Calculated properties

C10H10HgI2N4 [P-1]; HSE06; calculated smallest direct gap: 2.36 eV; calculated SOC-corrected band gap: 2.17 eV; calculated minimum direct band gap with spin-orbit coupling: 2.17 eV
La2SeF4 [R-3m]; HSE06; calculated smallest direct gap: 4.26 eV; calculated SOC-corrected band gap: 4.12 eV; calculated minimum direct band gap with spin-orbit coupling: 4.12 eV
MgGa2Te2Se2 [C2]; HSE06; calculated smallest direct gap: 2.39 eV; calculated SOC-corrected band gap: 2.21 eV; calculated minimum direct band gap with spin-orbit coupling: 2.21 eV
Cs2In3Cl5 [C2/m]; r²SCAN+rVV10; calculated smallest direct gap: 1.84 eV
ordered CeI1.5Cl1.5 [P-6]; HSE06; calculated smallest direct gap: 3.67 eV
ZnGeSe2 [R3m]; HSE06; calculated smallest direct gap: 1.72 eV; calculated SOC-corrected band gap: 1.55 eV
B2O3 (diboron trioxide) [P32]; PBE0; calculated smallest direct gap: 11.31 eV; density ρ: 3.16 g/cm^3; vs measured: B2O3 (amorphous): density 1.85 g/cm³ (annealed glass)
InP3O9 [Cc]; GW (G0W0 from r²SCAN); calculated smallest direct gap: 8.28 eV; Z_VBM: 0.81; spectral weight of the quasiparticle peak at the CBM: 0.86; calculated SOC-corrected band gap: 8.29 eV; calculated minimum direct band gap with spin-orbit coupling: 8.29 eV; vs measured: InP3O9 (phase not stated): band gap 5.6 eV
Na3Fe2S4 [Pnma]; HSE06; calculated smallest direct gap: 2.69 eV
CdGe3Br8 [R-3m]; HSE06; calculated smallest direct gap: 3.30 eV; calculated SOC-corrected band gap: 3.20 eV
BaNiF5 [Immm]; HSE06; calculated smallest direct gap: 3.98 eV
BiMn(BO3)2 [P-1]; r²SCAN+U; calculated smallest direct gap: 1.25 eV; calculated SOC-corrected band gap: 0.98 eV
GdZrF7 [P21]; r²SCAN; calculated smallest direct gap: 6.49 eV
Ca2PdO4 [Pbam]; HSE06; calculated smallest direct gap: 2.78 eV; calculated SOC-corrected band gap: 2.44 eV
K3NdSm2O6 [C2/m]; r²SCAN (remark: 4f levels left out); calculated smallest direct gap: 4.29 eV
Ag4SnSe4 [Cmcm]; HSE06; calculated smallest direct gap: 0.10 eV; calculated SOC-corrected band gap: 0.05 eV; calculated minimum direct band gap with spin-orbit coupling: 0.05 eV
RbClO3 (rubidium chlorate) [R3m]; PBE; calculated smallest direct gap: 5.34 eV
Ba3Fe2O5Te [P4/mmm]; HSE06; calculated smallest direct gap: 1.28 eV
TaSbO4 [Pna21]; HSE06; calculated smallest direct gap: 4.21 eV; calculated SOC-corrected band gap: 4.16 eV; calculated minimum direct band gap with spin-orbit coupling: 4.16 eV; vs measured: band gap 3.7 eV (powder, diffuse reflectance)
TaVBr6 [P-31m]; r²SCAN+U+rVV10; calculated smallest direct gap: 0.37 eV; calculated SOC-corrected band gap: 0.29 eV
K2NaInBr4 [P2/m]; r²SCAN+rVV10; calculated smallest direct gap: 3.26 eV
PbO2 [Pbca]; HSE06; calculated smallest direct gap: 0.38 eV
ScAlCO [P63mc]; GW (G0W0 from r²SCAN); calculated smallest direct gap: 3.76 eV; Z_VBM: 0.77; spectral weight of the quasiparticle peak at the CBM: 0.77
Zn3ScN3 [R-3]; r²SCAN; calculated smallest direct gap: 1.68 eV
CsTl(SO4)2 [P-3]; HSE06; calculated smallest direct gap: 4.43 eV; calculated SOC-corrected band gap: 4.33 eV; calculated minimum direct band gap with spin-orbit coupling: 4.43 eV
BaEr2ZnO5 [Pnma]; HSE06 (remark: 4f levels left out); calculated smallest direct gap: 4.70 eV
MnPaF6 [R-3]; HSE06; calculated smallest direct gap: 3.57 eV
CsAgCeBr6 [P-31c]; HSE06; calculated smallest direct gap: 1.90 eV; calculated SOC-corrected band gap: 1.69 eV; calculated minimum direct band gap with spin-orbit coupling: 1.69 eV
Hf3Ni4Sb2As2 [I-42m]; HSE06; calculated smallest direct gap: 1.31 eV; calculated SOC-corrected band gap: 0.64 eV; calculated minimum direct band gap with spin-orbit coupling: 1.24 eV
ordered TiSe0.5S1.5 [Pm]; HSE06; calculated smallest direct gap: 0.48 eV; calculated SOC-corrected band gap: 0.21 eV; calculated minimum direct band gap with spin-orbit coupling: 0.43 eV
BaZnBe2O4 [P-62c]; HSE06; calculated smallest direct gap: 4.37 eV
alpha-anhydrous cadmium sulfate; r²SCAN; calculated smallest direct gap: 4.31 eV